N-type conduction in orthorhombic Lu2TiO5 (Cmcm) was studied in r2SCAN with spin–orbit coupling (remark: The electrons are so heavy that they may hop rather than move in bands, which the calculation assumes), where its (S²σ/τ)_max at room temperature equals 22 ×10¹⁰ W/(m K² s), its (S²σ/τ)_max at T = 600 K equals 24 ×10¹⁰ W/(m K² s) and its (S²σ/τ)_max at T = 900 K equals 22 ×10¹⁰ W/(m K² s). Within hybrid DFT (HSE06), RbBS2 (R-3c) is found to have an optical dielectric constant of 3.25, an optical index n of 1.80, a birefringence of 0.319, a sub-bandgap reflectance of 0.082 and an electronic polarizability of 10.8 Å³ per formula unit. Within r2SCAN+rVV10, amorphous Sn64Zn36 oxide (remark: a learned potential made the glass; this method failed its lab check; its conductivities tend to be low) is found to have a κAF(300 K) of 0.812 W m-1 K-1 and a 300 K thermal diffusivity of 0.318 mm²/s. Within r2SCAN with HSE06 band edges, interstitial Rb in RbHfF5 (Cmce) (remark: further charges may be stable) is found to have a transition level ε(+/0) measured from the VBM of 7.39 eV and a transition level ε(+/0) measured down from the CBM of 1.72 eV. Within DFT-PBEsol, monoclinic LuFCl2 (C2/c) is found to have a lowest Γ-point phonon frequency excluding acoustic modes (imaginary reported as negative) of 81.47 cm⁻¹. orthorhombic MgCaSTe (Amm2) was studied in MS-B86bl, where its calculated direct band gap equals 1.750 eV. Within r2SCAN+rVV10, a (11-21)-oriented surface of hexagonal Gd3Mg3In2Pb (P-62m) is found to have a surface energy σ of 1.03 J m⁻². monoclinic Sr2YWO6 (P2_1/c) was studied in r2SCAN+U, where its width of the fully spin-polarized energy window below the VBM equals 2.54 eV and its absolute difference between majority- and minority-spin CBM energies equals 0.39 eV. rhombohedral Y3Rh8Pt (R-3m) was studied in DFT (r2SCAN), where its Rh–Rh nearest-neighbor distance equals 2.60 Å, its shortest Rh–Pt bond length equals 2.69 Å and its shortest Y–Rh bond length equals 3.00 Å. triclinic Ba4Pd3O9 (P1) was studied in DFT (r2SCAN), where its net spin moment equals 0.00 μB per atom. tetragonal RhCuAg (P4/nmm) was studied in DFT (r2SCAN), where its R at λ = 450 nm equals 67 %, its R at λ = 550 nm equals 70 %, its R at λ = 633 nm equals 74 % and its R at λ = 650 nm equals 74 %. monoclinic CaAl2(NH2)8 (Pc) was studied in r2SCAN+rVV10, where its shortest N–H bond length equals 1.01 Å, its shortest Al–N bond length equals 1.85 Å and its shortest Ca–N bond length equals 2.52 Å. Within r2SCAN+rVV10 and r2SCAN, Cs2TiCl6 (Fm-3m) is found to have a Frohlich constant for electrons of 6.04, a hole Fröhlich coupling constant of 5.48, a polaron binding energy for holes of 161 meV and a mean LO phonon frequency ωLO of 27 meV. monoclinic MgMn2O4 (Cc) was studied in r2SCAN+U, where its bulk modulus B0 equals 164 GPa. Experiment gives MgMn2O4 (tetragonal spinel, I41/amd) a bulk modulus of 155.1 GPa (high-pressure synchrotron powder XRD). Within LAK, tetragonal MgAu5Sn (P4/mmm) is found to have an electronic density of states near the Fermi level (within about 0.2 eV) of 0.349 states/eV per atom. Within hybrid DFT (HSE06), RaPo (Fm-3m) is found to have a V/N of 50.1 A^3/atom. orthorhombic Zr2Ni3Al5 (Cmc2_1) was studied in DFT (r2SCAN), where its R at λ = 450 nm equals 46 %, its R at λ = 550 nm equals 51 %, its R at λ = 633 nm equals 54 % and its R at λ = 650 nm equals 54 %. hexagonal ScPt2Ga4 (P6_3/mmc) was studied in DFT (r2SCAN), where its net spin moment equals 0.00 μB per atom. Within r2SCAN with spin–orbit coupling, n-type conduction in layered perovskite La2Ag2Ti3O10 is found to have a max. power factor/τ (Seebeck magnitude ≥ 100 μV/K, T = 300 K) of 4.0 ×10¹⁰ W/(m K² s), a max. power factor/τ (Seebeck magnitude ≥ 100 μV/K, T = 600 K) of 8.0 ×10¹⁰ W/(m K² s) and a max. power factor/τ (Seebeck magnitude ≥ 100 μV/K, T = 900 K) of 25 ×10¹⁰ W/(m K² s). trigonal Rb2PtC2 (P-3m1) (at a temperature of 600 K) was studied in DFT (r2SCAN), where its wavenumber below which modes carry 50% of the heat in a polycrystal with 100 nm grains equals 91 cm⁻¹ and its wavenumber below which modes carry 90% of the heat in a polycrystal with 100 nm grains equals 437 cm⁻¹. monoclinic Pr3AsS5Cl2 (Cc) (at a temperature of 300 K) was studied in DFT (r2SCAN), where its lattice thermal conductivity (κl) along [100] equals 0.86 W m-1 K-1, its b-axis lattice thermal conductivity equals 1.1 W m-1 K-1 and its c-axis lattice thermal conductivity equals 1.4 W m-1 K-1. Within HSE06+BSE, CsRbLi2Br4 (Imm2) is found to have an Eb (lowest direct exciton) of 0.664 eV, an EX (lowest bright state) of 4.654 eV and a n(589 nm) with excitonic effects of 1.835. Zr8Sn3Ge (I4mm) was studied in DFT (r2SCAN), where its electronic density of states near the Fermi level (within about 0.4 eV) equals 0.753 states/eV per atom, its maximum zone-centre phonon frequency ω_max of the modelled cell equals 246.7 cm⁻¹ and its mixing energy relative to Zr2Ge and Zr2Sn in the P4/nmm structure equals 16.00 meV per atom. Within vdW-DF-cx, PtS2Cl2 (C2/m) (+2.4% uniaxial strain along [010]) is found to have a strain-induced change in total energy of 3.643 meV per atom and a uniaxial tensile stress (negative in compression) of 2.372 GPa. Electrons in Li4SnS4 (Pnma) was studied in HSE06 with spin–orbit coupling, where its Seebeck coefficient α for a doping density of 1e+18/cm³ at room temperature equals -578 μV/K, its Seebeck coefficient α for a doping density of 1e+19/cm³ at room temperature equals -385 μV/K, its Seebeck coefficient α for a doping density of 1e+20/cm³ at room temperature equals -213 μV/K and its Seebeck coefficient α for a doping density of 1e+21/cm³ at room temperature equals -59 μV/K. Within DFT (r2SCAN), Ca2GaSnN3 (C2/m) is found to have a formation energy from the elements of -0.70 eV/atom. Within SevenNet-l3i5 (machine-learned potential), tetragonal Rb2HgSnSe4 (I-42m) is found to have an elastic stiffness constant C44 of 2.62 GPa, an isotropic Poisson ratio (VRH) of 0.337, a polycrystalline longitudinal elastic wave velocity vl of 2.119 km s⁻¹, a speed of sound (shear waves, polycrystal) of 1.051 km s⁻¹ and a Debye temperature from elastic constants of 109.9 K. N-type conduction in monoclinic Ba2SrCa3Te6 (C2/m) was studied in HSE06 with spin–orbit coupling, where its Seebeck coefficient α for a doping density of 1e+18/cm³ at room temperature equals -480 μV/K, its Seebeck coefficient α for a doping density of 1e+19/cm³ at room temperature equals -285 μV/K, its Seebeck coefficient α for a doping density of 1e+20/cm³ at room temperature equals -115 μV/K and its Seebeck coefficient α for a doping density of 1e+21/cm³ at room temperature equals -25 μV/K. tetragonal Hf2WIn (P4/mmm) was studied in rSCAN, where its V/N equals 19.8 A^3/atom. tetragonal IrAgCu2 (P4/mmm) (P = 2.5 GPa) was studied in DFT-PBEsol, where its V/N equals 13.2 A^3/atom. Within HSE06 with r2SCAN's spin-orbit shift, a bilayer with magnesium iodide on top of tungsten sulfoselenide is found to have a calculated band gap of WSeS of 1.90 eV and a calculated band gap of MgI2 of 4.25 eV. Within DFT-PBEsol, tetragonal BeZnPb2As4 (I-42m) is found to have a bulk modulus B0 of 58 GPa.